Computed values

| Crystal | Symmetry | Case | Method | Remark | Result | observed |
|---|---|---|---|---|---|---|
| K2MnPO3F4 | P2_1/c | - | r2SCAN+U | - | largest sphere-integrated spin magnetic moment 3.28 μ_B; average spin splitting within 1 eV below the valence band maximum 0.001 eV; avg. spin splitting (CBM to CBM + 1 eV) 0.00 eV; stabilization energy of the best altermagnetic state over the best competing magnetic state 0.0 meV per magnetic atom | - |
| Cu3BS4 | P-43m | - | DFT-r2SCAN | - | ρ_calc 4.37 g/cm^3; E_compound − E_competing phases 6 meV/atom; cohesive energy per atom 4.11 eV per atom; DOS at the Fermi level 0.51 per eV per atom | - |
| TbCoGa | Pnma | - | DFT-r2SCAN | - | mean atomic volume 17.6 Å³ per atom | - |
| Ti3Au2ZnGa6 | P4/mmm | (113) surface, slab: large | RPBE | - | DFT (RPBE) adsorption energy for H* -0.06 eV | - |
| 2H delafossite AgAlO2 (10-10)/cubic SrZrO3 (100), lattice match 2 | - | - | r2SCAN+rVV10 with HSE06 band edges | - | valence band offset (AgAlO2 relative to SrZrO3) -0.478 eV; conduction band offset (AgAlO2 relative to SrZrO3) -2.45 eV | - |
| BiGe2Te4 | Cmcm | - | r2SCAN+rVV10 | - | mean net atomic charge of Bi from Bader analysis 0.73 e; mean net atomic charge of Ge from Bader analysis 0.43 e; mean net atomic charge of Te from Bader analysis -0.40 e | - |
| largely disordered AlCd/amorphous Al2O3 gate stack, with 2 O/nm² at the interface | - | - | r2SCAN with HSE06 band edges | a learned potential made the glass; doubtful | φBp 4.597 eV | - |
| TlGa3I4 | Cmmm | - | r2SCAN+rVV10 | - | electric field gradient Vzz at Tl 1.21 ×10²¹ V/m²; ηQ(Tl) 0.90 | - |
| glassy La0.5Hf0.4Bi0.1O1.7 | - | - | r2SCAN+rVV10 | a learned potential made the glass | volumetric mass density 7.664 g/cm^3; modulus of elasticity 96.8 GPa; average cation coordination number 6.35; bond length averaged over all bonds 2.323 Å; formation energy E_f -3.52 eV per atom | - |
| La6Ir3Au2 | C2/m | - | DFT-r2SCAN | - | wavelength of the dip in R(λ) 470 nm; reflectance at the dip minimum 33 % | - |
| RbPbCl3 | R-3 | - | DFT-HSE06 | - | cell length a 7.759 Å; length of lattice vector c 21.42 Å; ρ_calc 3.561 g/cm^3; ⟨dNN⟩ 2.926 Å | - |
| YAg2ScO4 | P-3m1 | conduction electrons | HSE06 + SOC | - | S at carrier concentration 1e+18 cm⁻³ and T = 600 K -539 μV K⁻¹; S at carrier concentration 1e+19 cm⁻³ and T = 600 K -343 μV K⁻¹; S at carrier concentration 1e+20 cm⁻³ and T = 600 K -160 μV K⁻¹ | - |
| Pd4Sn | Cmmm | - | TM | - | formation energy per atom -0.26 eV per atom | - |
| CdGa4As4Se | R3m | hydrogen interstitial (H_i) | r2SCAN with HSE06 band edges | - | (1+/1-) charge transition level above the VBM 0.86 eV; (1+/1-) charge transition level below the CBM 0.25 eV | - |
| Rb2(OH)Br | P2_1/m | conduction electrons | HSE06 + SOC | - | S at carrier concentration 1e+18 cm⁻³ and T = 600 K -465 μV K⁻¹; S at carrier concentration 1e+19 cm⁻³ and T = 600 K -270 μV K⁻¹; S at carrier concentration 1e+20 cm⁻³ and T = 600 K -104 μV K⁻¹ | - |
| Rb2LiZnF6 | R-3m | - | DFT-r2SCAN | - | bare plasma frequency ωpl 0.54 eV; RMS Fermi velocity 0.44 ×10⁵ m/s; bulk resistivity × electron mean free path 81.8 ×10⁻¹⁶ Ω m²; minimum plasma frequency 0.25 eV; Drude plasma energy (maximum over directions) 0.63 eV; ρλ along the most favorable axis 60.7 ×10⁻¹⁶ Ω m² | - |
| Ga7GeAs3S4 | Pm | - | r2SCAN+rVV10 | - | mean atomic volume 22.1 Å³ per atom | - |
| C2H6Cl2SO | P2_1 | at 4 GPa | PBEsol+D3 | - | mean atomic volume 9.9 Å³ per atom | - |
| SrCl2F8 | I422 | - | DFT-HSE06 | - | theoretical energy band gap 5.40 eV | - |
| h-YInO3 | - | tantalum atom occupying an yttrium lattice site (Ta_Y) (site 2 of 2), 1 of 6 replaced | MN15-L | doubtful: the moment doesn't fit the electron count, so bands are partly filled on this k-mesh | theoretical largest energy gap near the Fermi level 1.600 eV; theoretical energy gap between occupied and unoccupied states 0.000 eV | undoped YInO3 (P63cm): band gap 3.8 eV (powder, diffuse reflectance edge) |
| quartz-type GeO2 | - | hydrogen–yttrium complex (H_i–Y_Ge) | PBE0 | the host may rearrange around Y_Ge–H_i(+2) | (2+/1+) charge transition level above the VBM 1.14 eV | - |
| Ba3Mg2In7 | R-3m | - | DFT-r2SCAN | - | formation energy per atom -0.48 eV per atom | - |
| Rb6InP3S14 | C2/c | P vacancy, site 4e at 0 0.94 0.25, in the growth that favours it most | r2SCAN+rVV10 with HSE06 band edges | further charges may be stable | E_form at the VBM (q = +2) 0.26 eV; E_form at the VBM (q = +1) -0.39 eV; E_form at the VBM (q = 0) 0.69 eV; E_form at the VBM (q = -1) 2.54 eV | - |
| IrCu | Pm-3m | - | optB86b-vdW | - | mean atomic volume 13.0 Å³ per atom | - |
| Sc3Te | P4/mmm | - | DFT-r2SCAN | - | number of 3d electrons per scandium atom in filled states 1.9; occupied Sc 3d band centre relative to EF -1.17 eV; number of 5s electrons per tellurium atom in filled states 1.7; occupied Te 5s band centre relative to EF -12.68 eV; number of 5p electrons per tellurium atom in filled states 4.6; occupied Te 5p band centre relative to EF -4.46 eV | - |
| zircon-type HfSiO4 | - | interstitial aluminum diffusion, q = +1 | DFT-r2SCAN | this method missed its lab check | migration barrier in all three dimensions 1.76 eV | - |
| Ba2MgMoO6 | Fm-3m | - | DD-r2SCANH | - | theoretical minimum vertical band gap 4.246 eV | band gap 2.7 eV (powder, diffuse reflectance) |
| hexagonal Mn3Ge | P63/mmc | - | DFT-r2SCAN | without LO-TO splitting | highest optical phonon frequency at Γ 259 cm-1 | - |
| Y2AuO2 | I4/mmm | - | DFT-r2SCAN | - | number of 4d electrons per yttrium atom in filled states 1.4; occupied Y 4d band centre relative to EF -4.62 eV; number of 5d electrons per gold atom in filled states 9.7; occupied Au 5d band centre relative to EF -4.38 eV; number of 2p electrons per oxygen atom in filled states 4.9; occupied O 2p band centre relative to EF -4.95 eV | - |
| Ti3Mo | Cmcm | - | DFT-PBEsol | without LO-TO splitting | highest optical phonon frequency at Γ 271 cm-1 | - |
| KBaAmWO6 | F-43m | - | DFT-r2SCAN | - | electric field gradient Vzz at K -0.052 ×10²¹ V/m²; ηQ(K) 0.08; magnitude of the K quadrupole coupling constant 0.075 MHz; highest zero-field quadrupole resonance frequency of the K nuclei 0.038 MHz; electric field gradient Vzz at Ba -1.05 ×10²¹ V/m²; ηQ(Ba) 0.04 | - |
| LaCo2Sb2 | P4/nmm | - | DFT-r2SCAN | - | bare plasma frequency ωpl 3.63 eV; RMS Fermi velocity 4.09 ×10⁵ m/s; bulk resistivity × electron mean free path 16.2 ×10⁻¹⁶ Ω m²; minimum plasma frequency 2.64 eV; Drude plasma energy (maximum over directions) 4.03 eV; ρλ along the most favorable axis 13.4 ×10⁻¹⁶ Ω m² | - |